{"formula": "NdOCl", "sg": "P4/nmm", "case": "interstitial Nd", "xc": "HSE06", "remark": "4f levels left out", "(1-/0) charge transition level above the VBM [eV]": 5.10, "(1-/0) charge transition level below the CBM [eV]": 0.96, "(2-/1-) charge transition level above the VBM [eV]": 5.72, "(2-/1-) charge transition level below the CBM [eV]": 0.35}
{"formula": "MnFeSi", "sg": "P3m1", "xc": "r²SCAN", "(ρλ)_max (worst transport axis) [×10⁻¹⁶ Ω m²]": 55.7, "charge-current spin polarization Pj [%]": 100}
{"formula": "PbTl", "sg": "P63/mmc", "xc": "r²SCAN", "K0 [GPa]": 38}
{"formula": "Ba3Sr3Bi2N2", "sg": "P63/mmc", "xc": "HSE06", "calculated bandgap energy [eV]": 1.31}
{"formula": "C4H10Cl4MoO2", "sg": "Cc", "xc": "r2SCAN+rVV10", "energy above the convex hull [meV/atom]": 146, "atomisation energy per atom [eV per atom]": 3.95, "calculated density [g/cc]": 2.10}
{"formula": "AlGa2N4Sc", "sg": "Amm2", "xc": "r²SCAN", "cell volume per atom [Å³/atom]": 11.9}
{"formula": "Ge5Mn6SbZr", "sg": "P-6m2", "xc": "r²SCAN", "DOS(EF) [per eV per atom]": 0.35}
{"formula": "MgNi2Zr", "sg": "P4/mmm", "xc": "PBEsol", "directionally averaged resistivity–mean free path product [10⁻¹⁶ Ω m²]": 8.996, "ab-plane ρ × λ [10⁻¹⁶ Ω m²]": 9.664, "bulk resistivity × MFP, c direction [10⁻¹⁶ Ω m²]": 7.903, "VRH Poisson's ratio": 0.296, "longitudinal sound speed in the polycrystalline material [km/s]": 4.985, "polycrystalline shear wave velocity [km/s]": 2.682}
{"formula": "Au2BaP4", "sg": "Fddd", "case": "+2% biaxial strain in the (010) plane", "xc": "r²SCAN", "cell volume per atom [Å³/atom]": 23.7, "experiment": "unstrained Au2BaP4 (Fddd): volume = 22.54 Å³/atom (293 K, diffraction)"}
{"formula": "TlYb", "sg": "Pm-3m", "case": "(111) slab, terminated by half a plane of Tl, with Yb beneath", "xc": "r²SCAN", "outward shift δz of outer Tl atoms with respect to mid-slab [Å]": -0.09}
{"formula": "PdPt3Si2", "sg": "C222", "xc": "OFR2", "density of states within about 0.2 eV of the Fermi energy [states/eV per atom]": 0.297}
{"formula": "TaBO4 (tantalum borate)", "sg": "I41/amd", "xc": "r²SCAN", "largest eigenvalue of κ_lat (r2SCAN, phonon BTE, T = 300 K) [W/mK]": 51.99, "κL(isotopically pure)/κL(natural) − 1 (r2SCAN, 300 K) [%]": 0.35}
{"formula": "MgNiO6Si2", "sg": "C2/c", "case": "at 300 K", "xc": "r2SCAN+U", "lattice thermal conductivity along the a axis [W/mK]": 10, "lattice thermal conductivity along the b axis [W/mK]": 10, "κ_lat (c axis) [W/mK]": 16}
{"formula": "Sr5Zn6", "sg": "C2/m", "case": "Li substituting for Zn (site 3 of 3), 1 in 18", "xc": "MACE-MPA-0 (machine-learned potential)", "energy of substitution [eV]": 0.45}
{"formula": "h-boron nitride", "sg": "P63/mmc", "case": "+1% uniaxial strain along [11-20]", "xc": "r2SCAN+rVV10", "min. optical phonon freq. at Γ (imag. as negative) [cm⁻¹]": 53.07, "phonon thermal conductivity perpendicular to the c-axis at room temperature [W/mK]": 433.3, "experiment": "unstrained BN (h-BN, P63/mmc): thermal conductivity = 602 W/(m K) (in the basal plane, 298 K, trilayer, uncertainty 247)"}
{"formula": "MoC (molybdenum monocarbide)", "sg": "Amm2", "xc": "r²SCAN", "calculated density [g/cc]": 8.67, "energy above the convex hull of competing phases [meV/atom]": 20, "atomisation energy per atom [eV per atom]": 6.76, "DOS(EF) [per eV per atom]": 0.21, "experiment": "MoC (hexagonal): density = 8.78 g/cm³"}
{"formula": "Hg3MgNiRh", "sg": "C2/m", "xc": "HISS", "calculated bandgap energy [eV]": 0.00}
{"formula": "HfNiRhZn", "sg": "I-4m2", "xc": "r²SCAN", "remark": "metallic, and in good metals electrons carry most of the heat", "κe (Wiedemann–Franz, 300 K) [W/mK]": 61, "B/G": 2.71, "longitudinal speed of sound [km/s]": 4.83, "vt [km/s]": 2.40, "average speed of sound [km/s]": 2.70, "Debye temperature TD [K]": 330, "κL,min [W/mK]": 0.91}
{"formula": "Ca2GaInSe5", "sg": "Cmc21", "xc": "r2SCAN+rVV10", "dNN(Ga–Se) [Å]": 2.35, "dNN(In–Se) [Å]": 2.62, "dNN(Ca–Se) [Å]": 2.96}
{"formula": "O9Ti3V2", "sg": "C2/c", "xc": "r2SCAN+U", "average frequency weighted by the Ti partial VDOS [cm⁻¹]": 288, "average frequency weighted by the V partial VDOS [cm⁻¹]": 283, "average frequency weighted by the O partial VDOS [cm⁻¹]": 444}
{"formula": "Al3C3V2W4", "sg": "C2/c", "xc": "r²SCAN", "free-carrier plasma frequency [eV]": 3.95, "root-mean-square Fermi velocity [×10⁵ m/s]": 3.36, "ρ·λ [×10⁻¹⁶ Ω m²]": 12.1, "lowest plasma frequency ωp [eV]": 2.63, "maximum plasma energy ħω_p [eV]": 4.47, "electrical resistivity times electron mean free path (ρ·λ) for transport along the best axis [×10⁻¹⁶ Ω m²]": 9.79}
{"formula": "O'-form phosphorus pentoxide", "case": "point defect Cu(i)", "xc": "HSE06", "remark": "further charges may be stable", "(1+/2+) charge transition level above the VBM [eV]": 1.84, "(1+/2+) charge transition level below the CBM [eV]": 5.59, "(1-/1+) charge transition level above the VBM [eV]": 4.96, "(1-/1+) charge transition level below the CBM [eV]": 2.47}
{"formula": "RbAgPbCl4", "sg": "P21/m", "xc": "r2SCAN+rVV10", "number of electrons in occupied 6p states per Pb atom": 1.3, "number of electrons in occupied 3p states per Cl atom": 5.6, "band center ε_3p − E_VBM of occupied Cl states [eV]": -2.05}
{"formula": "Zn2STe", "sg": "P3m1", "xc": "N12", "cell volume per atom [Å³/atom]": 23.6}